Computed values

Experimentally, VN (Fm-3m) has a volume of 8.79 Å³/atom (diffraction). We ran DFT-r2SCAN on VN [P6₃/mmc] and found that its volume is 8.4 Å³/atom.
When Bi₄CuCoO₈ [P1̄] is calculated with r2SCAN+U, the volume is 14.5 Å³/atom.
In the lab, unstrained NbC (Fm-3m) shows a volume of 11.16 Å³/atom (diffraction). We ran DFT-PBE on rock-salt NbC [Fm-3m] (+2% biaxial strain in the (001) plane) and found that its volume is 11.6 Å³/atom.
When LaIrSnGe₂ [I4mm] is calculated with DFT-r2SCAN, the volume is 21.7 Å³/atom.